At the HSE06 level, MnZrV2O6 (P1) shows a calculated minimum direct energy gap of 2.47 eV.
At the HSE06 level, C14H19NO4 (P-1) shows a calculated minimum direct energy gap of 4.66 eV and a calculated band-gap energy (incl. SOC) of 4.62 eV.
According to HSE06, alpha-Cu3V2O8 (P-1) has a calculated minimum direct energy gap of 3.32 eV.
At the HSE06 level, Ge2SeS (P21/m) shows a calculated minimum direct energy gap of 1.58 eV and a calculated band-gap energy (incl. SOC) of 1.52 eV. When Ge2SeS (alloy, Pnma) is measured, the smallest direct gap is 1.38 eV (polarised absorption and photoreflectance) and the band gap is 1.28 eV (optical absorption).
At the r²SCAN level, MgCdPtO4 (Imma) shows a calculated minimum direct energy gap of 1.37 eV and a calculated band-gap energy (incl. SOC) of 1.39 eV.
At the HSE06 level, Cr2Ge2O7 (C2/m) shows a calculated minimum direct energy gap of 4.36 eV.
At the r2SCAN+rVV10 level, Zn2SnO4 (P4122) shows a calculated minimum direct energy gap of 1.99 eV.
At the HSE06 level, Ba2BiIrO6 (Fm-3m) shows a calculated minimum direct energy gap of 1.26 eV.
According to HSE06, zinc-blende ZnS (F-43m) has a calculated minimum direct energy gap of 3.38 eV and a calculated band-gap energy (incl. SOC) of 3.36 eV. When it is measured, the band gap is 3.7 eV (295 K, optical transmission) and the band gap is 3.6 eV (sphalerite).
At the HSE06 level, BaLuGe4N7 (P63mc) shows a calculated minimum direct energy gap of 2.98 eV and a calculated band-gap energy (incl. SOC) of 2.97 eV.
At the HSE06 level, K4ICl3 (Cmmm) shows a calculated minimum direct energy gap of 5.23 eV, a calculated band-gap energy (incl. SOC) of 5.03 eV and a calculated E_g^dir (with SOC) of 5.03 eV.
At the HSE06 level, CsTl2VBr8 (P2/m) shows a calculated minimum direct energy gap of 0.20 eV and a calculated band-gap energy (incl. SOC) of 0.19 eV.
At the HSE06 level, Sr3MoN4 (C2/c) shows a calculated minimum direct energy gap of 3.01 eV.
At the r2SCAN+U level, Li2Cu2O(SO4)2 (P42/m) shows a calculated minimum direct energy gap of 2.09 eV.
At the GW (G0W0@r2SCAN) level, KSmGeSe4 (P21) (remark: 4f levels left out) shows a calculated minimum direct energy gap of 3.20 eV, a Z factor at the valence band edge of 0.78 and a quasiparticle residue at the bottom of the conduction band of 0.80. Measurements on it find a band gap of 2.2 eV.
According to HSE06, Cs2Ga6Ge3Te14 (P-3m1) has a calculated minimum direct energy gap of 1.24 eV and a calculated band-gap energy (incl. SOC) of 0.98 eV.
At the HSE06 level, GaCrWO6 (P42nm) shows a calculated minimum direct energy gap of 3.04 eV and a calculated band-gap energy (incl. SOC) of 2.99 eV.
According to HSE06, Ba3WO6 (P-1) has a calculated minimum direct energy gap of 4.35 eV, a calculated band-gap energy (incl. SOC) of 4.26 eV and a calculated E_g^dir (with SOC) of 4.32 eV.
According to HSE06, Ba2S3 (I41md) has a calculated minimum direct energy gap of 2.60 eV and a calculated band-gap energy (incl. SOC) of 2.60 eV.
According to HSE06, LiZnP3O9 (P212121) has a calculated minimum direct energy gap of 7.37 eV and a calculated band-gap energy (incl. SOC) of 7.36 eV.
At the HSE06 level, LuBi3O6 (Ia-3) shows a calculated minimum direct energy gap of 3.58 eV and a calculated band-gap energy (incl. SOC) of 3.15 eV.
At the r²SCAN level, Rb2K2IrO4 (C2/m) shows a calculated minimum direct energy gap of 1.05 eV and a calculated band-gap energy (incl. SOC) of 0.94 eV.
At the r2SCAN0 level, disodium hexatitanate (C2/m) shows a calculated minimum direct energy gap of 5.82 eV. Measurements on it find a band gap of 3.5 eV (powder).
At the HSE06 level, ZrSnSe3 (Pnma) shows a calculated minimum direct energy gap of 1.19 eV, a calculated band-gap energy (incl. SOC) of 1.16 eV and a calculated E_g^dir (with SOC) of 1.16 eV. Experimentally, ZrSnSe3 (Pnma) has a band gap of 1.0 eV (orthorhombic needle-like phase, single crystal, 300 K, spectroscopic ellipsometry) and a band gap of 1.07 eV (orthorhombic needle-like phase, powder, diffuse reflectance).